Simulation summary

Crystal; Symmetry; System; Theory; Remark; Result; measured
Si₂₈C₅₄N₁₈ glass (mass density 2.683 g cm⁻³); -; -; r2SCAN+rVV10; "a learned potential made the glass; the alloy has partly unmixed"; "vibrational entropy at 300 K 1.014 k_B per atom; zero-point energy 126 meV/atom"; -
Ti₆CSe₂; C2/m; -; r2SCAN; -; "energy above hull 13 meV/atom; cohesive energy 5.40 eV/atom; states at Fermi level 0.65 per eV per atom; unenhanced Sommerfeld coefficient 13.77 mJ/(mol K²); density 5.69 g/cm³"; -
MgTi₂Ni₂; P4/mbm; -; r2SCAN; -; "energy above hull 21 meV/atom; cohesive energy 4.38 eV/atom; states at Fermi level 0.59 per eV per atom; unenhanced Sommerfeld coefficient 7.00 mJ/(mol K²); density 5.41 g/cm³"; -
Co₂RuAl₃; P4/mmm; -; r2SCAN; -; "energy above hull 20 meV/atom; cohesive energy 5.01 eV/atom; states at Fermi level 0.29 per eV per atom; unenhanced Sommerfeld coefficient 4.08 mJ/(mol K²); density 6.87 g/cm³"; -
NiPd₃Al₄; P4/mmm; -; r2SCAN; -; "energy above hull 35 meV/atom; cohesive energy 4.74 eV/atom; states at Fermi level 0.32 per eV per atom; unenhanced Sommerfeld coefficient 6.08 mJ/(mol K²); density 7.42 g/cm³"; -
Ba₂Pd₆SbTe; C2/m; -; r2SCAN; -; "energy above hull 106 meV/atom; cohesive energy 4.05 eV/atom; states at Fermi level 0.33 per eV per atom; unenhanced Sommerfeld coefficient 7.8 mJ/(mol K²); density 8.03 g/cm³; formation energy with spin-orbit coupling -0.697 eV/atom"; -
K2NiF4-type Sr₂VO₄; -; -; PBEsol+DMFT; -; electronic heat capacity coefficient γ 33.705 mJ/(mol K²); -
HfSiO4; P21/m; -; r2SCAN; -; "lowest optical phonon at the zone centre (negative if imaginary) 78.95 cm⁻¹; mean linear thermal expansion coefficient at 300 K 7.489 10⁻⁶/K; mean Grüneisen parameter at 300 K 1.323; heat capacity at constant pressure at 300 K 100.08 J/(mol K); entropy at 298.15 K 90.90 J/(mol K)"; HfSiO4 (phase not stated): linear thermal expansion coefficient 3.24 10⁻⁶/K (298 to 1273 K)
Ba₂TiS₂Te₂; I4/mmm; -; PBEsol+DMFT; -; electronic heat capacity coefficient γ 2.198 mJ/(mol K²); -
Sc₄PdAl; F-43m; -; r2SCAN; -; "energy above hull 8 meV/atom; cohesive energy 4.48 eV/atom; states at Fermi level 0.84 per eV per atom; unenhanced Sommerfeld coefficient 11.88 mJ/(mol K²); density 4.08 g/cm³"; -
Si₅B₁₅C₈₀ glass (mass density 2.995 g cm⁻³); -; -; r2SCAN+rVV10; a learned potential made the glass; "vibrational entropy at 300 K 0.601 k_B per atom; zero-point energy 153 meV/atom"; -
Nb₃VP₄; P3m1; -; PBEsol+DMFT; -; electronic heat capacity coefficient γ 13.128 mJ/(mol K²); -
Y2NiPdAs2; Pmc21; +0.8% uniaxial strain along [010]; PBEsol+DMFT; -; electronic heat capacity coefficient γ 3.540 mJ/(mol K²); -
Ca₃LuTi₄O₁₂; Pm; -; r2SCAN+U; -; "energy above hull 2 meV/atom; states at Fermi level 0.16 per eV per atom; unenhanced Sommerfeld coefficient 7.6 mJ/(mol K²); density 5.05 g/cm³"; -
NaLa(CO3)2; Pmc21; -; r2SCAN; -; "isochoric heat capacity (50 K) 31 J/(mol K); isochoric heat capacity (100 K) 85 J/(mol K); isochoric heat capacity (200 K) 135 J/(mol K); isochoric heat capacity (298 K) 161 J/(mol K); isochoric heat capacity (600 K) 208 J/(mol K); isochoric heat capacity (1000 K) 231 J/(mol K)"; -
CoFeGe₂O₆; C2/c; -; r2SCAN+U; -; "isochoric heat capacity (50 K) 23 J/(mol K); isochoric heat capacity (100 K) 75 J/(mol K); isochoric heat capacity (200 K) 147 J/(mol K); isochoric heat capacity (298 K) 185 J/(mol K); isochoric heat capacity (600 K) 228 J/(mol K); isochoric heat capacity (1000 K) 241 J/(mol K)"; -
alpha-B; R-3m; at 10 GPa; r2SCAN; -; "lowest optical phonon at the zone centre (negative if imaginary) 506.1 cm⁻¹; mean linear thermal expansion coefficient at 300 K 2.796 10⁻⁶/K; thermal expansion coefficient across the c axis at 300 K 3.003 10⁻⁶/K; thermal expansion coefficient along the c axis at 300 K 2.382 10⁻⁶/K; mean Grüneisen parameter at 300 K 0.863; heat capacity at constant pressure at 300 K 10.26 J/(mol K)"; "B (phase not stated) at ambient pressure: linear thermal expansion coefficient 5 10⁻⁶/K (273 to 373 K), heat capacity 2.65 cal/(mol K) (298.16 K, crystalline boron); B (β, R-3m) at ambient pressure: linear thermal expansion coefficient 5 10⁻⁶/K (273 to 373 K); B (β, rhombohedral, R-3m) at ambient pressure: Grüneisen parameter 1 (high-temperature value, thermal expansion)"
Cu2AgAu; P4/mmm; -; r2SCAN; -; "energy above hull 59 meV/atom; cohesive energy 3.51 eV/atom; states at Fermi level 0.27 per eV per atom; unenhanced Sommerfeld coefficient 2.56 mJ/(mol K²); density 12.41 g/cm³; formation energy with spin-orbit coupling 0.003 eV/atom"; -
Ho3N2; P-3m1; element: Ho; a learned potential, harmonic, at constant volume, without any electrons' part, on a structure that the potential relaxed and DFT didn't; -; harmonic heat capacity at 298 K by a learned potential 109.0 J/(mol K); -
Tc2N; P63/mmc; -; r2SCAN; -; "energy above hull 0.0 meV/atom; cohesive energy 5.98 eV/atom; states at Fermi level 0.46 per eV per atom; unenhanced Sommerfeld coefficient 3.27 mJ/(mol K²); density 10.44 g/cm³"; -
MnCo₄Al₅; P4/mmm; -; r2SCAN; -; "energy above hull 10 meV/atom; cohesive energy 4.49 eV/atom; states at Fermi level 0.30 per eV per atom; unenhanced Sommerfeld coefficient 7.1 mJ/(mol K²); density 6.02 g/cm³"; -
Y₃Rh₂PtSn₃; P-62m; -; r2SCAN; -; "energy above hull 43 meV/atom; cohesive energy 5.30 eV/atom; states at Fermi level 0.50 per eV per atom; unenhanced Sommerfeld coefficient 10.62 mJ/(mol K²); density 8.90 g/cm³; formation energy with spin-orbit coupling -0.998 eV/atom"; -
CaLaIn₄; F-43m; -; r2SCAN; -; "energy above hull 105 meV/atom; cohesive energy 3.13 eV/atom; states at Fermi level 0.70 per eV per atom; unenhanced Sommerfeld coefficient 9.90 mJ/(mol K²); density 6.52 g/cm³"; -
CaLa₄Co₂; P-1; -; r2SCAN; -; "energy above hull 108 meV/atom; cohesive energy 3.84 eV/atom; states at Fermi level 0.79 per eV per atom; unenhanced Sommerfeld coefficient 13.02 mJ/(mol K²); density 5.14 g/cm³"; -
Y₃Al₄Ge₂; P-62m; -; r2SCAN; -; "energy above hull 38 meV/atom; cohesive energy 4.47 eV/atom; states at Fermi level 0.43 per eV per atom; unenhanced Sommerfeld coefficient 9.09 mJ/(mol K²); density 4.73 g/cm³"; -
InO; I4/mmm; -; r2SCAN, harmonic, at constant volume; -; harmonic heat capacity at 298 K by r2SCAN 41.6 J/(mol K); -
Ba₃Cu₄Si₄; C2/m; -; r2SCAN; -; "energy above hull 105 meV/atom; cohesive energy 3.94 eV/atom; states at Fermi level 0.56 per eV per atom; unenhanced Sommerfeld coefficient 14.4 mJ/(mol K²); density 5.27 g/cm³"; -
SrRh₂; P6₃/mmc; -; r2SCAN; -; "energy above hull 12 meV/atom; cohesive energy 4.49 eV/atom; states at Fermi level 0.72 per eV per atom; unenhanced Sommerfeld coefficient 5.07 mJ/(mol K²); density 8.57 g/cm³"; "SrRh2 (Cu2Mg type (C15), Fd-3m): density 8.605 g/cm³; SrRh2 (Fd-3m): Sommerfeld coefficient 27.3 mJ/(mol K²) (by heat capacity, on a polycrystal)"
GeSi3; P-3m1; -; PBEsol; -; entropy at 298.15 K 91.28 J/(mol K); -
Ta₂FePtSn₂; I-42d; -; r2SCAN; -; "isochoric heat capacity (50 K) 40.8 J/(mol K); isochoric heat capacity (100 K) 94.8 J/(mol K); isochoric heat capacity (200 K) 131.4 J/(mol K); isochoric heat capacity (298 K) 141.0 J/(mol K); isochoric heat capacity (600 K) 147.6 J/(mol K); isochoric heat capacity (1000 K) 148.8 J/(mol K)"; -
BaMg₂As₂; I4/mmm; -; r2SCAN; -; "lowest optical phonon at the zone centre (negative if imaginary) 51.17 cm⁻¹; mean linear thermal expansion coefficient at 300 K 17.02 10⁻⁶/K; thermal expansion coefficient across the c axis at 300 K 15.71 10⁻⁶/K; thermal expansion coefficient along the c axis at 300 K 19.64 10⁻⁶/K; mean Grüneisen parameter at 300 K 1.514; heat capacity at constant pressure at 300 K 119.30 J/(mol K)"; -
CuSn-based alloy with site fractions of 2/10 Co on the Cu sublattice and 2/10 Zn on the Sn sublattice; -; -; r2SCAN; it fails the test of stability; "volume change on forming from the elements -3.52 %; heat of formation 0.0191 eV/atom; energy above competing phases 0.076 eV/atom"; -